UNi2Al3 (P6/mmm) by DFT (r2SCAN) → resistivity times mean free path along worst axis 31.2 ×10⁻¹⁶ Ω m²
orthorhombic Zr2(CN2)N2(011) surface (Immm, no. 71) by DFT (r2SCAN) → surface energy 0.77 J/m2
orthorhombic AgMgCo2F8 (silver magnesium cobalt fluoride) (Amm2, no. 38) by r2SCAN+U → elastic constant (C11) 179 GPa, elastic constant (C12) 77.1 GPa, elastic constant (C13) 91.0 GPa, elastic constant (C22) 194 GPa, elastic constant (C23) 25.5 GPa, elastic constant (C33) 205 GPa
trigonal Na-Li-Cu-Sn compound NaLi3Cu2Sn2 (P3m1, no. 156) by DFT (r2SCAN) → ratio of the second-greatest to the greatest of the three principal plasma energies 1, share of sunlight that a flat surface absorbs 46 %, transmittance of daylight through a film 10 nm thick 41 %, plasmonic quality −ε1/ε2 at 633 nm 0.00, reflectance at 633 nm 44 %, contrast of the reflectance between polarisations at 633 nm 8 points
rhombohedral MgNiO2 (magnesium nickel oxide) (R-3m, no. 166) by HSE06, on the structure from r2SCAN+U → electronic permittivity 3.77
Sm3CoAlS7 (P63) by hybrid DFT (HSE06) (remark: 4f levels left out) → computed band gap 1.96 eV
tetragonal Li5AuO2Te (P4/mmm, no. 123) by DFT (r2SCAN) → volume 15.1 Å³/atom
Fe2P-type zirconia by hybrid DFT (HSE06) → computed least direct gap 3.22 eV; vs experiment: ZrO2 (monoclinic, P21/c): smallest direct gap = 5.3 eV (electron energy loss spectroscopy)